DFT results

compound; symmetry; case; method; remark; highest Γ-point phonon frequency [cm⁻¹]; lab value
CsAlS2; C2/c; -; DFT-r2SCAN; without LO-TO splitting; 526; -
tetragonal CuInSiS4; I-4, no. 82; -; DFT-PBEsol; without LO-TO splitting; 515; -
monoclinic BaV2F12; C2, no. 5; -; r2SCAN+rVV10; without LO-TO splitting; 802; -
hexagonal Na2AgAuTe2; P-6m2, no. 187; -; MACE-MPA-0 (machine-learned potential); without LO-TO splitting; 149; -
tetragonal YNi4As2; P42/mnm, no. 136; -; DFT-r2SCAN; without LO-TO splitting; 275; -
Mg3Y6Cu2Ni; Cmmm; -0.5% biaxial strain in the (010) plane; DFT-PBEsol; without LO-TO splitting; 224; -
trigonal ordered MgS0.5Te0.5; P3m1, no. 156; -; GAM; without LO-TO splitting; 356; -
Tl2SCl4Br2; I4/mmm; -; DFT-PBEsol; without LO-TO splitting; 335; -
antiperovskite Mg3NSb; -; at 4 GPa; DFT-r2SCAN; without LO-TO splitting; 503; -
tetragonal SnGe13; I-4m2, no. 119; -; DFT-r2SCAN; without LO-TO splitting; 289; -
rhombohedral GeAs2Te4; R-3m, no. 166; +2.4% biaxial strain in the (0001) plane; r2SCAN+rVV10; without LO-TO splitting; 189; -
orthorhombic ZrSi3O8; Cmmm, no. 65; -; DFT-PBEsol; without LO-TO splitting; 902; -
orthorhombic MgHg2Te3; Imm2, no. 44; at 4 GPa; PET-OMat-S (machine-learned potential); without LO-TO splitting; 279; -
CaVSi4O11; Pna21; -; r2SCAN+U; without LO-TO splitting; 1149; -
α-molybdenum ditelluride; -; -1.5% uniaxial strain along [1-100], other dimensions held; r2SCAN+rVV10; without LO-TO splitting; 295; unstrained MoTe2 (P63/mmc): highest zone-centre phonon = 290 cm⁻¹ (micro-Raman)
monoclinic CaP4; P21/c, no. 14; -; DFT-r2SCAN; without LO-TO splitting; 485; -